Computed values

With r2SCAN, we obtain for Sr₂Ga₂SiO₇ in P2₁, #4 (absolute temperature 300 K) a size of cubic forces relative to harmonic forces in per cent for classical thermal motion of 16, a four-phonon share of heat-carrying phonon scattering in per cent of 11 and a coherence contribution to lattice thermal conductivity in percent of 15.
Calculations on Ta₂AuAg in Pmma, #51 with PBEsol yield a V/N of 17.2 Å3/atom.
With r2SCAN+rVV10, we obtain for 2H-molybdenum(IV) telluride in P6₃/mmc, #194 ((0001) plane strained biaxially by +1%) a V/N of 26.2 Å3/atom. Experiment gives unstrained MoTe2 (P63/mmc) a volume of 24.96 Å³/atom (diffraction).
Calculations on Ta₅Nb in Cmmm, #65 with r2SCAN yield a Re εr at 633 nm wavelength of -4.1 and an imaginary relative permittivity (2nk) at 633 nm of 7.3.
With r2SCAN+rVV10 with HSE06 band edges, we obtain for the cubic CdS (110)/RbYS₂ (101̄4) heterointerface a valence band lineup (CdS measured from RbYS₂) of 0.238 eV and a conduction band lineup (CdS measured from RbYS₂) of -0.872 eV.
Calculations on C14H17ClN2 in P-1 with r2SCAN+rVV10 yield an elastic stiffness C11 of 22.9 GPa, an elastic stiffness C12 of 12.4 GPa, an elastic stiffness C13 of 7.9 GPa, an elastic stiffness C22 of 19.7 GPa, an elastic stiffness C23 of 6.7 GPa and an elastic stiffness C33 of 30.6 GPa.
Calculations on infinite-layer SrFeO₂ with r2SCAN+U yield a V/N of 13.9 Å3/atom. In experiments on SrFeO2 (P4/mmm), the volume is 13.84 Å³/atom (diffraction).
Calculations on BaSrMnSe3 in Pnma with r2SCAN+rVV10 yield an average electron effective mass of 0.65 m0.
With r2SCAN+rVV10, we obtain for La4IrTe2Se in P2/m a bulk modulus K of 63 GPa.
Calculations on CaAgF₅ in P2₁/c, #14 with r2SCAN yield a formation energy from the elements of -2.43 eV atom⁻¹.
Calculations on YTaRu2 in Fm-3m with r2SCAN (remark: metallic, and in good metals electrons carry most of the heat) yield a B/G of 2.48, a speed of sound (longitudinal) of 5.08 km/s, a transverse elastic wave velocity vt of 2.60 km/s, an average sound velocity of 2.91 km/s, a T_Debye of 335 K and a minimum lattice thermal conductivity of 0.86 W m-1 K-1.
Calculations on CaLa₅Ir₄ in C2/m, #12 with r2SCAN yield a formation energy from the elements of -0.66 eV atom⁻¹.